DFT results

r2SCAN+rVV10 gives orthorhombic BaH2I [No. 38] a hole density of states mass of 2.3 m_e, an effective density of valence states at 300 K of 9e+19 per cm³ and a distance to the next valence band of 0.87 eV.

r2SCAN meta-GGA gives hexagonal LuScO3 (lutetium scandium oxide) [No. 185] a rms displacement along one axis at 298 K (Lu) of 0.064 Å, a rms displacement along one axis at 298 K (Sc) of 0.062 Å and a rms displacement along one axis at 298 K (O) of 0.074 Å.

revPBE+D3 gives perovskite HoCoO3 (remark: 4f levels left out) a calculated band gap of 0.42 eV.

r2SCAN meta-GGA gives Ca2Pd3InGa4 [P-4m2] a resistivity times mean free path along worst axis of 29.3 ×10⁻¹⁶ Ω m².

r2SCAN+D3(BJ) gives beta-HgS [F-43m] (remark: doubtful) a density of 7.496 g/cm³. When HgS (F-43m) is measured, the density is 7.73 g/cm³ (β (black), powder).

HSE06 hybrid DFT gives the (10-1) surface of monoclinic Sr2TmTaO6 (strontium thulium tantalum oxide) [No. 14] (top layer O, then O and O, from the bulk band edges) (remark: 4f levels left out) a surface electron affinity of 1.54 eV.

r2SCAN meta-GGA predicts that tetragonal Zr-Pd-Cu compound Zr2PdCu [No. 123] has a lattice constant a of 3.333 Å, a lattice constant c of 6.449 Å, a density of 8.170 g/cm³, a mean distance to the nearest neighbour of 2.842 Å, a shortest distance from Pd to its first shell of neighbours of 2.883 Å and a longest distance from Pd to its first shell of neighbours of 3.333 Å.

r2SCAN meta-GGA predicts that orthorhombic Ta-Ir compound Ta3Ir5 [No. 65] has a nearest neighbours (Ta–Ir) of 2.71 Å.

r2SCAN+U predicts that monoclinic TlNiCo3O8 (thallium nickel cobalt oxide) [No. 12] has an electrons per atom (filled shells, Co 3d) of 7.1, a band centre from the valence band top (filled shells, Co 3d) of -2.59 eV, an electrons per atom (filled shells, O 2p) of 4.9 and a band centre from the valence band top (filled shells, O 2p) of -3.43 eV.

r2SCAN meta-GGA predicts that cubic VCoSi (vanadium cobalt silicide) [No. 216] has a volume of 13.0 Å³/atom. Experimentally, VCoSi (Pnma) has a volume of 12.23 Å³/atom (293 K, diffraction).

r2SCAN meta-GGA predicts that tetragonal DyVO4 (dysprosium vanadium oxide) [No. 141] (at 600 K) has a lattice thermal conductivity (a) of 3.8 W/(m K), a lattice thermal conductivity (b) of 3.8 W/(m K) and a lattice thermal conductivity (c) of 4.9 W/(m K).

r2SCAN meta-GGA gives a neutral Ta-on-Sb antisite in Ti2TaSb [P42/mmc] (32-atom cell) a mean outward shift of the defect site's first shell of neighbours of -0.053 Å and a largest shift of a host atom of 0.072 Å.

r2SCAN+rVV10 gives triclinic C18H14ClP [No. 2] a mean Bader basin volume (C) of 11.6 Å³, a mean Bader basin volume (H) of 6.7 Å³, a mean Bader basin volume (P) of 17.8 Å³ and a mean Bader basin volume (Cl) of 28.2 Å³.

r2SCAN meta-GGA predicts that AcOsSi2 [P21/m] has a plasma frequency of 3.27 eV, a rms Fermi velocity of 4.58 ×10⁵ m/s, a resistivity times mean free path of 23.1 ×10⁻¹⁶ Ω m², a lowest plasma frequency of 2.87 eV, a highest plasma frequency of 3.63 eV and a resistivity times mean free path along best axis of 20.5 ×10⁻¹⁶ Ω m².

r2SCAN meta-GGA gives tetragonal Ca-Ni-Pt-Sn compound Ca2NiPt4Sn3 [No. 115] a quadrupole coupling size (Ni) of 14.1 MHz and a highest NQR line (Ni) of 7.05 MHz.

r2SCAN meta-GGA predicts that SrYGa3 [Cmcm] has a plasma frequency of 2.29 eV, a rms Fermi velocity of 3.16 ×10⁵ m/s, a resistivity times mean free path of 32.8 ×10⁻¹⁶ Ω m², a lowest plasma frequency of 1.59 eV, a highest plasma frequency of 2.74 eV and a resistivity times mean free path along best axis of 24.4 ×10⁻¹⁶ Ω m².

r2SCAN with HSE06 band edges gives O on P's site in Ga4As3P [P-43m] a zero phonon line (electron capture at charge 0) of 0.86 eV, a relaxation energy (electron capture at charge 0) of 0.62 eV, a mean phonon energy (electron capture at charge 0) of 7 meV, a lower bound on the Huang Rhys factor (electron capture at charge 0) of 88.9 and a classical barrier to nonradiative capture (electron capture at charge 0) of 0.02 eV.

r2SCAN with HSE06 band edges predicts that substitutional Mn on the Li site (MnLi) in tetragonal LiCuO (lithium copper oxide) [No. 139] (in the growth that favours it most) has a formation energy with Fermi level at valence band top (charge +1) of 2.00 eV, a formation energy with Fermi level at valence band top (charge 0) of 3.73 eV and a formation energy with Fermi level at valence band top (charge -1) of 6.44 eV.

r2SCAN+D3(BJ) gives a nanosheet of monoclinic Hf2TiSnS8 (hafnium titanium tin sulfide) [No. 12] (1 layer) a cleavage energy of 0.33 J/m2.

HSE06 hybrid DFT gives the vacancy-Si pair (VGa–SiGa) in monoclinic InGaZnO4 (indium gallium zinc oxide) [No. 10] (an ordered alloy) (remark: Si_Ga–v_Ga can rearrange into a lower defect) a net spin moment (charge -2) of 0 μB.

r2SCAN+rVV10 predicts that Pm-3m NdHg(100) on Pnma NiGe(001) has a work of separation of 3.09 J/m², a shortest distance across of 2.71 Å and a contact potential of -1.34 eV.

AM05 predicts that Zr3GeO8 [I-42m] has a volume of 10.9 Å³/atom. Experimentally, it has a volume of 10.91 Å³/atom (diffraction).

DFT-LDA predicts that Ba2GaAl [R3m] has a shear modulus (Hill average) of 8.22 GPa, a Young's modulus (Hill average) of 22.11 GPa, an elastic constant C11 of 63.06 GPa, an elastic constant C12 of 18.31 GPa, an elastic constant C13 of 6.77 GPa and an elastic constant C33 of 35.32 GPa.

HSE06 hybrid DFT predicts that hexagonal Fe3Ni3SbAs2 [No. 189] (remark: not the ground state; doubtful: the cell and its end members may not have kept one structure) has an energy of mixing from FeNiAs and FeNiSb in the P-62m structure of -0.964 meV/atom.